{"formula": "Na2OH6F6", "sg": "P2_1/c, monoclinic", "xc": "HSE06+D3", "V/N [Å^3/atom]": 10.3}
{"formula": "ZrBe5", "sg": "P6/mmm, hexagonal", "xc": "r2SCAN", "V/N [Å^3/atom]": 10.4}
{"formula": "InSn4", "sg": "Cmmm, orthorhombic", "xc": "PBEsol", "V/N [Å^3/atom]": 26.6}
{"formula": "Tl2Hg(SeO3)2", "sg": "R-3m, rhombohedral", "xc": "r2SCAN", "V/N [Å^3/atom]": 17.4}
{"formula": "K4H3F", "sg": "Pm-3m, cubic", "xc": "PET-OMAD-S (machine-learned potential)", "V/N [Å^3/atom]": 20.9}
{"formula": "BaZrIn6", "sg": "P4/mmm, tetragonal", "case": "-1% uniaxial strain parallel to [001]", "xc": "PET-MAD-S 1.6 (machine-learned potential)", "V/N [Å^3/atom]": 26.0}
{"formula": "Be2SeS", "sg": "P-4m2, tetragonal", "xc": "LDA", "V/N [Å^3/atom]": 15.1}
{"formula": "cubic perovskite RbPaO3", "xc": "r2SCAN+rVV10", "V/N [Å^3/atom]": 16.7}
{"formula": "zircon-type ZrSiO4", "xc": "LDA", "V/N [Å^3/atom]": 10.7, "experimental value": "volume 10.86 Å³/atom (diffraction)"}
{"formula": "PbSnS2", "sg": "R-3m", "xc": "PET-OMAD-S (machine-learned potential)", "V/N [Å^3/atom]": 24.6}
{"formula": "zinc-blende indium phosphide", "sg": "F-43m, cubic", "xc": "r2SCAN", "V/N [Å^3/atom]": 25.7, "experimental value": "volume 25.27 Å³/atom (diffraction)"}
{"formula": "perovskite HoTiO3", "xc": "r2SCAN", "V/N [Å^3/atom]": 11.3}
{"formula": "rock-salt ScSe", "sg": "Fm-3m", "case": "+0.75% uniaxial strain along [110]", "xc": "PBEsol", "V/N [Å^3/atom]": 19.7, "experimental value": "unstrained ScSe (Fm-3m): volume 20.09 Å³/atom (diffraction)"}
{"formula": "NaLaCu2As2", "sg": "Pnnm, orthorhombic", "xc": "r2SCAN", "V/N [Å^3/atom]": 20.8}
{"formula": "VW", "sg": "Pm-3m, cubic", "xc": "LDA", "V/N [Å^3/atom]": 13.8}
{"formula": "SrHF (strontium hydride fluoride)", "sg": "P4/nmm, tetragonal", "xc": "r2SCAN", "V/N [Å^3/atom]": 14.2}
{"formula": "GaSe", "sg": "P-6m2", "xc": "r2SCAN", "V/N [Å^3/atom]": 25.7, "experimental value": "volume 24.14 Å³/atom (diffraction)"}
{"formula": "WSiO4", "sg": "C2/m", "xc": "r2SCAN+U", "V/N [Å^3/atom]": 9.5}
{"formula": "AuPd2In", "sg": "P-3m1", "xc": "PET-MAD-S 1.6 (machine-learned potential)", "V/N [Å^3/atom]": 17.3}
{"formula": "Nb3Mo2CN4", "sg": "Amm2", "case": "-0.75% biaxial strain in the (001) plane", "xc": "PBE", "V/N [Å^3/atom]": 10.5}
{"formula": "Sr2ZnO2Cl2", "sg": "I4/mmm, tetragonal", "xc": "r2SCAN+rVV10", "V/N [Å^3/atom]": 17.7}
{"formula": "BaSrNBr", "sg": "R-3m, rhombohedral", "xc": "r2SCAN+rVV10", "V/N [Å^3/atom]": 26.3}
{"formula": "Li2Sb", "sg": "F-43m, cubic", "xc": "r2SCAN", "V/N [Å^3/atom]": 20.6, "experimental value": "Li2Sb (P-62c): volume 19.83 Å³/atom (diffraction)"}
{"formula": "wurtzite cadmium sulfide", "sg": "P6_3mc, hexagonal", "xc": "SCAN", "V/N [Å^3/atom]": 25.2, "experimental value": "volume 25.12 Å³/atom (diffraction)"}